Computed values

## L12 Pd3V, biaxial ε∥ = +1.6%, (111) plane
SCAN+rVV10 results
remark: not the ground state
magnetic moment: 0.3 μB/atom

## NbSnO4 (Cm, #8)
r²SCAN results
conduction-band effective mass normal to the (001) plane: 1.2 m_e
electron effective mass me* along the b direction: 1.5 m_e
effective electron mass in the a direction: 38 m_e

## BaAu2F12 (P-4m2)
r2SCAN and r2SCAN+rVV10 results
electronic contribution to the dielectric constant: 2.47
index of refraction (n): 1.57
refractive index anisotropy (Δn): 0.002
sub-bandgap reflectance: 0.050
electronic polarizability volume: 19.8 Å³ per formula unit
highest polar LO phonon frequency: 672 cm-1

## HgBaS2 (Pmc2_1, #26)
r2SCAN+rVV10 results
mean atomic volume: 28 Å³ per atom
expt.: volume 27.86 Å³/atom (296 K, diffraction)

## substitutional N on the As site at the AlAs/GaAs(001) interface, 1.56·10¹⁴ at./cm²
r²SCAN results
substitutional impurity energy on the arsenic site in the bulk region of GaAs, referenced to the principal interface site: 1.22 eV
E(As site, 7th GaAs atomic layer) − E(main interface site): 1.22 eV
energy relative to the main interface site (As site, third atomic layer of GaAs): 1.24 eV
relative energy E_rel at the arsenic site in the 1st atomic plane of GaAs (main interface site taken as zero): 0.56 eV
energy at the As site in the second atomic layer of AlAs relative to the main interface site: 0.00 eV
substitutional impurity energy on the arsenic site in the bulk region of AlAs, referenced to the principal interface site: 0.03 eV

## Au4Ga3 (I4/mmm)
r²SCAN results
worst-axis ρ0λ: 31.0 ×10⁻¹⁶ Ω m²

## Ru2CaBGe2 (P4/mmm, #123)
PET-OMAD-S (machine-learned potential) results
softest optical mode frequency at q = 0 (negative if unstable): 113.2 cm-1

## NiCuH3 (Pm-3m, #221)
r2SCAN+rVV10 results
mean atomic volume: 6 Å³ per atom

## GaPd6Sb2 (P-62m, #189)
r²SCAN results
elastic stiffness constant C11: 219 GPa
elastic stiffness constant C12: 125 GPa
elastic stiffness constant C13: 135 GPa
elastic stiffness constant C33: 139 GPa
elastic stiffness constant C44: 57.3 GPa

## In2SrO4 (Pnma, #62)
r²SCAN results
lattice vibrational free energy at 50 K: 55 meV/atom
lattice vibrational free energy at 100 K: 53 meV/atom
lattice vibrational free energy at 200 K: 43 meV/atom
lattice vibrational free energy at 298 K: 24 meV/atom
lattice vibrational free energy at 600 K: -72 meV/atom
lattice vibrational free energy at 1000 K: -257 meV/atom

## Pr3Si6N11 (P4bm, #100)
r²SCAN results
bulk/shear modulus ratio: 1.51
longitudinal sound velocity vL: 7.87 km s⁻¹
transverse speed of sound: 4.67 km s⁻¹
mean sound velocity vm: 5.17 km s⁻¹
T_Debye: 664 K
glass limit of κ_lat: 1.8 W/(m K)

## Hf2ZrInN (P4/mmm)
r²SCAN results
reflectivity at 450 nm: 56 %
reflectivity at 550 nm: 50 %
reflectivity at 633 nm: 41 %
reflectivity at 650 nm: 41 %

## Al3NbTi2 (P-6m2, #187)
r²SCAN results
phonon contribution to the basal-plane electrical resistivity at 300 K: 35.38 μΩ cm
phonon contribution to the c-axis resistivity at 300 K: 147.0 μΩ cm
electron-phonon coupling parameter: 0.854
electronic mean free path at T = 300 K: 2.432 nm

## Na3Cd2AsO6 (C2/m), In on Cd's site, in the growth that favours it most
r2SCAN with HSE06 band edges results
remark: further charges may be stable
midgap formation energy: -0.60 eV

## C9H24Cl2N2O (P-1, #2)
r2SCAN+rVV10 results
number of electrons in occupied 2p states per N atom: 3.7
nitrogen 2p band centre (filled states only, valence band top at zero): -6.76 eV
number of electrons in occupied 3p states per Cl atom: 5.7
chlorine 3p band centre (filled states only, valence band top at zero): -0.31 eV

## Mg13Se7S6 (R-3m, #166)
HSE06 results
computed VBM–CBM gap: 2.8 eV

## ZnCu3Y2 (Fmmm, #69)
r²SCAN results
Y 4d partial density of states at the Fermi level per eV per Y atom: 1.08
Cu 3d partial density of states at the Fermi level per eV per Cu atom: 0.087
Zn 3d partial density of states at the Fermi level per eV per Zn atom: 0.011

## InAsO4 (I4_1/a, #88)
r2SCAN+rVV10 results
mean atomic volume: 11 Å³ per atom

## ordered Mg0.25Hg0.75S (P-43m, #215), native S interstitial
r2SCAN+rVV10 with HSE06 band edges results
remark: further charges may be stable
no-phonon line energy for electron trapping by the defect in charge state +1: 0.78 eV
average vibrational quantum for electron capture by a centre of charge +1: 31 meV
classical electron capture barrier ΔEb (initial charge +1): 0.03 eV

## CoTeSe2 (P2_1/m, #11)
r2SCAN+rVV10 results
plasma frequency: 2.45 eV
RMS Fermi velocity: 3.26 ×10⁵ m/s
ρλ: 28.2 ×10⁻¹⁶ Ω m²
lowest plasma frequency ωp: 1.47 eV
maximum Drude plasma frequency: 3.63 eV
best-axis ρλ: 13.6 ×10⁻¹⁶ Ω m²

## ScGaAl (Immm)
r²SCAN results
EFG Vzz (Sc): -2.74 ×10²¹ V/m²
EFG asymmetry parameter η at the Sc site: 0.10
Sc NQCC (absolute value): 14.6 MHz
highest-frequency Sc NQR line: 3.12 MHz
EFG Vzz (Ga): 4.05 ×10²¹ V/m²
EFG asymmetry parameter η at the Ga site: 0.71

## Al2Au2AgSr (P-3m1, #164)
r²SCAN results
ratio of absorption cross-section to particle volume for a small sphere suspended in water at wavelengths of 400 to 700 nm: 23 μm²/μm³
ratio of absorption cross-section to particle volume for a small sphere suspended in water at wavelengths of 700 to 1350 nm: 2.7 μm²/μm³

## IrRuSrP2 (I-4m2, #119)
r²SCAN results
worst-axis ρ0λ: 54.4 ×10⁻¹⁶ Ω m²

## Ir2CuSn4 (R-3m)
r²SCAN results
width of the hyperbolic region: 0.00 eV
interband ε2 averaged over 800–2500 nm: 31